CdBe2Se3 [Cc] by HSE06 => calculated VBM–CBM gap 3.34 eV
calcium metastannate [Cmcm] by DD-PBE0 => calculated VBM–CBM gap 5.18 eV [measured: CaSnO3 (perovskite, Pnma): optical gap 4.44 eV]
PdSe2 [P-3m1], on the lattice of PdTe2 by LDA => calculated VBM–CBM gap 0.00 eV [measured: unstrained PdSe2 (layered pentagonal, Pbca): band gap 0.49 eV (300 K, photoconductor spectral response)]
BST 50/50 [I4mm] by r2SCAN+rVV10 => calculated VBM–CBM gap 2.26 eV [measured: Ba0.5Sr0.5TiO3 (alloy, Pm-3m): optical gap 3.2 eV (film, spin-coated at 8000 rpm on Si(100), annealed 850 C, reflectance Tauc plot)]
Zn₃Si [P6₃/mmc] by HSE12s => calculated VBM–CBM gap 0.00 eV
SnGe₄Se₅ [Immm], +1% uniaxial strain parallel to [001] by PBEsol => calculated VBM–CBM gap 0.00 eV
ZrSe₂Cl₁₂ [Fdd2] by HSE06 => calculated VBM–CBM gap 4.08 eV
TaOI2 [Pmmn] by HSE06 => calculated VBM–CBM gap 1.77 eV
phosphorus(III) fluoride [Ama2], external pressure of 8 GPa by M06-HF => calculated VBM–CBM gap 13.80 eV
LaYGe [Cm] by r2SCAN => calculated VBM–CBM gap 0.00 eV
Ra2AcIrO6 [C2/m] by HSE06 => calculated VBM–CBM gap 1.11 eV
BaPdO₃ [C2/m], (100) facet, 14.6 Å thick film by HISS => calculated VBM–CBM gap 4.08 eV
TmPaN₂Se [I4mm] by HSE06 (remark: 4f levels left out) => calculated VBM–CBM gap 2.55 eV
C₆H₄AgN₃O₃ [P1̄] by HSE06 => calculated VBM–CBM gap 3.27 eV
NiMgV₂O₇ [P2₁/c], random substitutional alloy by HSE06 => calculated VBM–CBM gap 4.12 eV
AgCuCdSnSe₄ [I4̄] by HSE06 => calculated VBM–CBM gap 0.61 eV
orthorhombic UB₂C by rVV10+SOC => calculated VBM–CBM gap 0.00 eV [measured: UB2C (β, rhombohedral, R-3m): band gap 0 eV (a metal, no gap)]
YWO₄Br [P1̄] by HSE06 => calculated VBM–CBM gap 3.75 eV
HfZrPt [Fmmm] by r2SCAN => calculated VBM–CBM gap 0.00 eV
Fe₂PdI₈ [C2/m] by HSE06 => calculated VBM–CBM gap 1.84 eV
Mg₂TeS [I4̄2d] by GW (G₀W₀@r2SCAN) => calculated VBM–CBM gap 4.28 eV
Mg₃Be₃Se₅Te [P3m1] by HSE06 => calculated VBM–CBM gap 2.90 eV
half-Heusler LiMgP [F4̄3m] by r2SCAN => calculated VBM–CBM gap 1.90 eV [measured: band gap 2.3 eV (cubic MgAgAs type (C1b, half-Heusler), powder, 300 K, UV-Vis diffuse reflectance)]
K₃O(NO₂) [I4cm] by HSE06 => calculated VBM–CBM gap 1.31 eV